crystal, symmetry, experiment, theory, heat capacity C_v at 50 K [J/(mol K)], heat capacity C_v at 100 K [J/(mol K)], heat capacity C_v at 200 K [J/(mol K)], heat capacity C_v at 298 K [J/(mol K)], heat capacity C_v at 600 K [J/(mol K)], heat capacity C_v at 1000 K [J/(mol K)]
2H-MoS2, -, "heat capacity = 63.6 J/(mol K) (298.15 K, evaluated compilation)", r2SCAN+rVV10, 6.9, 24.0, 51.3, 62.4, 71.4, 73.5
CoTiF6, "R-3, no. 148", -, r2SCAN+U, 30.4, 80.0, 137.6, 164.0, 188.8, 195.2
dehydrated dioptase (CuSiO3), -, -, DFT-r2SCAN, 11.5, 32.0, 62.5, 82.0, 109.0, 118.5
superfluorous phase B (Mg10Si3O14F4), -, -, DFT-r2SCAN, 25, 140, 391, 536, 698, 744
Tc5Si3, "I4/mcm, no. 140", -, DFT-r2SCAN, 36.8, 97.6, 156.0, 176.8, 193.6, 197.6
Ba4SeS3, "P2/m, no. 10", -, r2SCAN+rVV10, 84.8, 150.4, 184.8, 192.8, 197.6, 199.2
Cu2In2TeS3, "C2, no. 5", -, DFT-r2SCAN, 69.6, 125.6, 172.8, 186.4, 196.0, 198.4
CuZnV2O7, "C2, no. 5", -, DFT-r2SCAN, 40, 94, 165, 204, 250, 264